Calculated properties

Ba5(BO3)3Cl (C2221) was studied in r2SCAN meta-GGA, where its ΔE_hull equals 0.0 meV atom⁻¹, its atomisation energy per atom equals 6.14 eV per atom and its density ρ equals 4.82 g cm⁻³. SrMgAgSi2 (I-4m2) was studied in r2SCAN meta-GGA, where its average Sr Bader charge equals 1.38 e, its average Mg Bader charge equals 1.55 e, its average Ag Bader charge equals -0.59 e and its average Si Bader charge equals -1.17 e. Within r2SCAN0, rubidium rhenium oxide (Rb3ReO5) (P21/c) is found to have a calculated lowest direct bandgap of 5.26 eV and a density ρ of 4.67 g cm⁻³. A two-dimensional (2D) nanosheet of CoC4N2H4Cl2 (Cmmm) (N = 3 layers) was studied in HSE06 hybrid DFT, where its calculated energy gap equals 2.77 eV. Within r2SCAN+rVV10 shifted to the HSE06 gap, PbIn2ThTe4 (P2/m) is found to have a refractive index in the long-wavelength limit of 3.74, an electronic part of the relative permittivity (ε_el) of 14.0, a 589 nm refractive index of 4.82, a long-wavelength birefringence of 0.199, a refractive-index anisotropy at 589 nm of 0.517 and an absorption threshold for vertical transitions at α = 1 μm⁻¹ of 1.39 eV. Ca3Pd4In7 intermetallic (C2/m) was studied in r2SCAN meta-GGA, where its ε_2^inter(0.5 eV) equals 86, its ε_2^inter(0.75 eV) equals 72, its ε_2^inter(1 eV) equals 47, its ε_2^inter(1.25 eV) equals 34, its ε_2^inter(1.5 eV) equals 28 and its ε_2^inter(2 eV) equals 16. Li2Ge2S3 (C2/m) was studied in DFT (PBEsol), where its harmonic average of the effective mass of holes over crystal directions equals 1.024 m₀ and its median ħω of optical transitions equals 3.288 eV. tantalum vanadium gallium carbide (TaVGaC) (P63mc) was studied in r2SCAN meta-GGA, where its unscreened Drude ħω_p equals 4.09 eV, its minimum Drude plasma frequency over polarization directions equals 2.75 eV, its first (lowest) plasmon energy equals 20.29 eV, its solar absorptance of an opaque sample equals 47 %, its visible light transmission (VLT) through a 10 nm film equals 24 % and its spectral width of the hyperbolic regime equals 0.00 eV. Within r2SCAN meta-GGA, LaYCo2Sn2C (Cm) is found to have a DOS at E_F with SOC of 0.55 per eV per atom. In experiments on Ca(OH)2 (P-3m1), the formation enthalpy is -986.1 kJ/mol (298.15 K, assessed experimental reference value). Ca(OH)2 (C2/c) was studied in r2SCAN meta-GGA, where its formation energy per atom equals -2.00 eV per atom. Within r2SCAN meta-GGA, YPt2Ga3 intermetallic (P6/mmm) is found to have a CIELAB lightness of 74, a color coordinate a* of 3, a CIELAB yellow-blue coordinate b* of 5 and a colour coordinate C* (CIELAB) of 6. BaCaAg4 intermetallic (P6/mmm) was studied in r2SCAN meta-GGA, where its energy below which phonons contribute half of the electrical resistivity at 77 K equals 6.6 meV. Within r2SCAN meta-GGA, CoPtGa2 intermetallic (P4/mmm) is found to have a magnitude of the Ga quadrupole coupling constant of 1.65 MHz and a maximum gallium nuclear quadrupole resonance (NQR) frequency of 0.824 MHz. Within r2SCAN+rVV10, ZnWO4 (C2/c) is found to have an elastic stiffness C46 of -2.2 GPa. Within r2SCAN meta-GGA, WCoNi intermetallic (Imm2) is found to have a highest spin moment in any atom-centred sphere of 1.29 μ_B. Within HSE06 + spin-orbit coupling, electrons in MgGaAlTeSe3 (P1) is found to have a maximum power factor per unit relaxation time (PF/τ) for Seebeck magnitudes ≥ 100 μV/K at room temperature of 3.1 ×10¹⁰ W/(m K² s) and a maximum power factor per unit relaxation time (PF/τ) for Seebeck magnitudes ≥ 100 μV/K at 600 K of 17 ×10¹⁰ W/(m K² s). Ba2PdSn intermetallic (R3m) was studied in HSE06 hybrid DFT, where its calculated energy gap equals 0.00 eV. Within mTASK, a two-dimensional (2D) nanosheet of SnGeTe2 (double layer, no relative rotation, tin above deeper-lying tellurium) (remark: doubtful) is found to have a vacuum work function of 4.68 eV. Within r2SCAN meta-GGA, La3MgIn12 intermetallic (P4/mmm) is found to have a (ρλ)_max (worst transport axis) of 27.6 ×10⁻¹⁶ Ω m². barium lanthanum manganese selenide (BaLaMnSe3) (Cmcm) was studied in r2SCAN+rVV10, where its Drude plasma frequency equals 1.86 eV, its square root of the mean-square Fermi velocity equals 3.06 ×10⁵ m/s, its ρ·λ equals 46.7 ×10⁻¹⁶ Ω m², its minimum plasma energy ħω_p equals 1.45 eV, its plasma frequency along the direction where it is highest equals 2.24 eV and its resistivity × MFP along the best axis equals 31.7 ×10⁻¹⁶ Ω m². Within r2SCAN meta-GGA, gallium tin sulfide (Ga2SnS4) (Cccm) is found to have a density ρ of 4.01 g cm⁻³. Within r2SCAN meta-GGA, the (001) surface of Mg3Ag4 intermetallic (I4/mmm) (outermost layer Ag, subsurface Mg) is found to have a surface formation energy of 1.13 J m-2. Within r2SCAN meta-GGA, radium rhodium hydride (Ra3Rh2H12) (P-3m1) is found to have a ΔE_hull of 0.0 meV atom⁻¹, an atomisation energy per atom of 3.10 eV per atom, a density ρ of 5.99 g cm⁻³ and a ΔH_f (incl. SOC) of -0.556 eV per atom. Within DFT (PBEsol), zinc scandium oxide (ZnSc2O) (R-3m) is found to have a DOS within ~0.2 eV of E_F of 0.613 states/eV per atom, a ⟨v_F⟩ of 3.141 10⁵ m/s, a Hill shear modulus of 62.10 GPa, a Young's modulus (Voigt–Reuss–Hill average) of 156.4 GPa, an elastic stiffness constant C11 of 208.3 GPa and an elastic stiffness constant C12 of 53.37 GPa. Within r2SCAN+rVV10, Nb4Mn4Fe9Os3Ge4 (R3) is found to have a largest local moment of 3.72 μ_B, a μ_0M of 1.14 T, a magnitude of the spin polarization at the Fermi level of 25 % and an energy by which FM order is favored over the best competing order of 50 meV per magnetic atom. Within DFT-LDA, the (010) surface of RuB (Immm) (12.3 Å film) (remark: doubtful: it includes the strain energy of another functional's geometry) is found to have a surface formation energy of 3.53 J m-2. Within r2SCAN+U, K2Mn(SeO3)2 (R-3m) is found to have a ΔE_hull of 0.0 meV atom⁻¹ and a density ρ of 3.78 g cm⁻³. strontium molybdenum oxide (Sr9Mo7O24) (R-3) (double counting: fixed, bands: r2scan, kelvin: 600) was studied in r2SCAN+DMFT at 600 K with a fixed double counting, where its magnetic-ion contribution to the states at the poorer edge of the DMFT gap (0 if there is no gap or a wide band sets it) equals 0.00 %. In the lab, In2O3 (phase not stated) shows a Young's modulus of 160.03 GPa (film, 298 K, crystallised by plasma bombardment at -800 V bias, on glass, 30 nm indentation depth, nanoindentation). Within r2SCAN meta-GGA, indium oxide (In2O3) (Pbcn) is found to have a shear modulus G of 75 GPa and a tensile modulus of 198 GPa. MgLuCu2 intermetallic (Fm-3m) was studied in PET-OMat-S (machine-learned potential), where its volume equals 17.5 Å³/atom. AgBi2SbS5 (Cmc21) was studied in r2SCAN+rVV10, where its calculated energy gap equals 0.71 eV. platinum germanide (PtGe) (C2/m) was studied in r2SCAN meta-GGA, where its Drude plasma frequency equals 5.44 eV, its square root of the mean-square Fermi velocity equals 7.83 ×10⁵ m/s, its ρ·λ equals 14.1 ×10⁻¹⁶ Ω m², its minimum plasma energy ħω_p equals 3.65 eV, its plasma frequency along the direction where it is highest equals 6.22 eV and its resistivity × MFP along the best axis equals 11.1 ×10⁻¹⁶ Ω m².